DFT results

calcium osmium phosphide (CaOs<sub>2</sub>P<sub>2</sub>) (space group I4/mmm) by DFT-r2SCAN -> volume 16.2 Å³ per atom
AsGa<sub>6</sub>P<sub>2</sub>Sb<sub>3</sub> (space group Pm), -2.4% isotropic strain within the (001) plane by DFT-r2SCAN -> volume 23.9 Å³ per atom
BBaO<sub>4</sub>Y (space group P-6) by DFT-r2SCAN -> volume 14.5 Å³ per atom
CNTiV (space group P3m1) by DFT-PBE -> volume 9.4 Å³ per atom
aluminum chromium oxide (AlCrO<sub>3</sub>) (space group R3c) by DFT-PBE -> volume 9.3 Å³ per atom
Br<sub>2</sub>Te<sub>2</sub>W<sub>3</sub> (space group P-1) by r²SCAN+D4 -> volume 25.5 Å³ per atom
As<sub>2</sub>MgO<sub>6</sub> (space group P4<sub>2</sub>/mnm) by DFT-r2SCAN -> volume 9.4 Å³ per atom
cesium mercury arsenide (CsHgAs) (space group Cmcm) by r²SCAN+rVV10 -> volume 37.8 Å³ per atom
Cs<sub>2</sub>Po (space group P4/nmm) by r²SCAN+rVV10 -> volume 54.9 Å³ per atom
scandium cobalt ruthenium silicide (Sc<sub>2</sub>Co<sub>3</sub>RuSi<sub>4</sub>) (space group P-4m2) by DFT-r2SCAN -> volume 14.0 Å³ per atom
Zn(OH)F (space group Pnma) by r²SCAN+rVV10 -> volume 9.2 Å³ per atom [experimental value: volume 9.38 Å³/atom (diffraction)]
AlBN<sub>2</sub> (space group P-4m2), +1% isotropic strain within the (110) plane by DFT-PBEsol -> volume 8.2 Å³ per atom
Sr-Mg-Tl compound SrMg<sub>3</sub>Tl (space group P4/nmm) by DFT-r2SCAN -> volume 27.5 Å³ per atom
silver technetium bromide (Ag<sub>2</sub>TcBr<sub>6</sub>) (space group R-3) by r²SCAN+rVV10 -> volume 26.3 Å³ per atom
Zr3Ti2Bi3 (space group P63/mcm) by DFT-r2SCAN -> volume 22.2 Å³ per atom
zinc-blende BP (space group F-43m) by DFT-PBEsol -> volume 11.5 Å³ per atom [experimental value: volume 11.77 Å³/atom (diffraction)]
lithium manganese copper phosphide (Li<sub>2</sub>Mn<sub>3</sub>CuP<sub>3</sub>) (space group P4/nmm) by DFT-r2SCAN -> volume 15.4 Å³ per atom
LiSmSe2 (space group I41/amd) by DFT-PBE -> volume 24.7 Å³ per atom
nickel manganese selenide (NiMnSe<sub>2</sub>) (space group R3m) by DFT-r2SCAN -> volume 21.9 Å³ per atom
Ruddlesden–Popper Ag<sub>2</sub>La<sub>2</sub>O<sub>10</sub>Ti<sub>3</sub> by DFT-r2SCAN -> volume 12.5 Å³ per atom [experimental value: volume 12.43 Å³/atom (diffraction)]
delafossite copper(I) aluminate (space group R-3m), under an applied pressure of 4 GPa by DFT-PBEsol -> volume 9.7 Å³ per atom [experimental value: CuAlO2 (R-3m) at ambient pressure: volume 10.04 Å³/atom (diffraction)]
L11 PtAg (space group R-3m) by DFT-PBEsol -> volume 15.6 Å³ per atom
La-Zn compound LaZn<sub>3</sub> (space group Pm-3m) by rev-vdW-DF2 -> volume 21.9 Å³ per atom
CuLi<sub>4</sub>O<sub>6</sub>Te (space group C2/m) by DFT-r2SCAN -> volume 9.9 Å³ per atom
sodium calcium tantalum oxide (NaCaTa<sub>2</sub>O<sub>6</sub>) (space group Cmmm) by r²SCAN+rVV10 -> volume 12.0 Å³ per atom
iron fluoride (Fe<sub>4</sub>F<sub>13</sub>) (space group C2/m) by r²SCAN+U -> volume 12.8 Å³ per atom
body-centered cubic barium metal, under an applied pressure of 4.5 GPa by DFT-PBEsol -> volume 41.9 Å³ per atom [experimental value: Ba (Im-3m) at ambient pressure: volume 62.50 Å³/atom (5 K, diffraction)]
Na5Cu3Au2O10 (space group P-1) by r²SCAN+rVV10 -> volume 12.0 Å³ per atom
thallium gold sulfide (TlAu<sub>3</sub>S<sub>2</sub>) (space group R-3m) by r²SCAN+rVV10 -> volume 27.4 Å³ per atom
BS<sub>2</sub>Ta<sub>2</sub> (space group R-3m) by r²SCAN+rVV10 -> volume 16.0 Å³ per atom
cubic cesium strontium chloride (space group Pm-3m) by MACE-MPA-0+D3(BJ) (machine-learned potential) -> volume 36.2 Å³ per atom
In-Cu compound InCu (space group P4/nmm) by MACE-MPA-0 (machine-learned potential) -> volume 18.3 Å³ per atom